Simulation summary

wurtzite ZnS (space group P63mc), at 10 GPa by DFT-PBEsol -> directional harmonic mean hole mass ⟨1/m_h*⟩⁻¹ 0.456 mₑ, G_VRH 30.94 GPa, Young's modulus E in the Hill approximation 85.52 GPa, C11 162.5 GPa, C12 104.0 GPa [measured: ZnS (P63mc) at ambient pressure: hole mass 1.4 m_e (along c, top), shear modulus 33.3 GPa (single crystal), Young's modulus 87.3 GPa (single crystal), C11 131.2 GPa, C12 66.3 GPa]
monoclinic Fe3CaO6 (space group C2/m, no. 12) by DFT-r2SCAN -> density ρ 4.00 g/cm³, formation energy with respect to competing phases 108 meV atom⁻¹, crystal binding energy relative to isolated atoms 5.19 eV/atom
trigonal Bi2PoTe2 (space group P-3m1, no. 164) by DFT-HSE06 -> calculated electronic band gap 0.74 eV
rhombohedral Th2N2ClF (space group R3m, no. 160) by DFT-r2SCAN -> ΔH_f -2.75 eV/atom
tetragonal FeNiSr2O6 (space group I4/mmm, no. 139) by DFT-r2SCAN -> density ρ 5.82 g/cm³, formation energy with respect to competing phases 68 meV atom⁻¹, crystal binding energy relative to isolated atoms 5.04 eV/atom, density of states at the Fermi level 0.33 per eV per atom
cubic CdO2 by r²SCAN with independent particles and HSE06's gap, where absorption reaches 1 per μm (remark: by direct transitions alone, 0.08 eV above the indirect gap) -> absorption onset (α = 1 μm⁻¹) 3.24 eV
tetragonal Bi2Mn2Ba (space group I4/mmm, no. 139) by DFT-r2SCAN -> maximum local magnetic moment 4.28 μ_B, μ_0M 0.00 T, E(lowest non-FM order) − E(FM) -256 meV per magnetic atom [measured: ordered moment 3.83 μB (ThCr2Si2-type, single crystal, for Mn, 4 K, single-crystal neutron diffraction)]
cubic IrOsSc2 (space group Fm-3m, no. 225) by DFT-r2SCAN -> density ρ 11.92 g/cm³, crystal binding energy relative to isolated atoms 6.60 eV/atom, density of states at the Fermi level 0.47 per eV per atom
rhombohedral Fe2O3 (space group R-3c, no. 167), (0001) surface plane, 4.4 Å film by DFT-PBEsol (remark: doubtful) -> γ_surf 1.19 J/m^2 [measured: Fe2O3 (haematite, R-3c): mean surface energy 1.357 J/m² (surface free energy in vacuo)]
rhombohedral BeNaPO4 (space group R3c, no. 161) by r²SCAN+rVV10 -> ΔH_f -2.62 eV/atom
rhombohedral ScSbSe2Te (space group R3m, no. 160), ultrathin sheet, 1 layer by PBE+D3(BJ) -> cleavage energy 0.42 J/m^2
trigonal Mg2CaSb2 (space group P-3m1, no. 164), at 3 GPa by DFT (LDA) -> directional harmonic mean hole mass ⟨1/m_h*⟩⁻¹ 0.209 mₑ
L21 HfFe2Si by DFT-r2SCAN -> density ρ 10.54 g/cm³, crystal binding energy relative to isolated atoms 5.41 eV/atom
ZrHfO3Te, ultrathin sheet, +2% uniaxial strain along a shortest lattice vector by MS2 -> CBM depth below vacuum 4.22 eV
orthorhombic Li2B2O3F2 (space group Ccc2, no. 37) by DFT-r2SCAN -> ΔH_f -2.75 eV/atom
orthorhombic FeLaRb8 (space group Cmcm, no. 63) by DFT-r2SCAN -> cell volume per atom 74.5 Å³/atom
CaGaF5 (space group C2/c) by HSE06+D3 -> cell volume per atom 13.9 Å³/atom
trigonal NbTi2CN2 (space group P3m1, no. 156) by DFT-r2SCAN -> phonon contribution to the basal-plane electrical resistivity at 300 K 33.18 micro-ohm cm, c-axis ρ_e-ph at 300 K 29.07 micro-ohm cm, electron-phonon mass enhancement parameter λ 0.931, mean free path l_e of conduction electrons at 300 K 2.888 nm
antifluorite Li2Te, +2.4% uniaxial strain along [111], other dimensions held by vdW-DF -> directional harmonic mean hole mass ⟨1/m_h*⟩⁻¹ 0.543 mₑ, elastic strain energy 2.370 meV atom⁻¹, uniaxial stress (tension positive) 1.045 GPa
Cd5Zr2S4Cl10 (space group P2) by r²SCAN+rVV10 -> ΔH_f -1.51 eV/atom
tetragonal ZrBa2Si2O8 (space group P4bm, no. 100) by DFT-PBEsol -> ΔH_f -3.13 eV/atom
orthorhombic KB5O6(OH)4·2H2O (space group Aea2, no. 41) by r²SCAN+rVV10 -> calculated electronic band gap 6.26 eV
orthorhombic FeSbAs (space group Pmn2_1, no. 31) by DFT-r2SCAN -> density ρ 7.57 g/cm³, crystal binding energy relative to isolated atoms 3.37 eV/atom, density of states at the Fermi level 0.247 per eV per atom
orthorhombic La2SiB7 (space group Pmc2_1, no. 26) by DFT-r2SCAN -> compression modulus 159 GPa